Laboratory data

composition, source, unit cell volume [Å³]
"Mn3GaC (antiperovskite, Pm-3m, Z = 1)", experimental, 59.09
"LiAuS (Fddd, 48 atoms per cell, 153 K, diffraction)", experimental, 897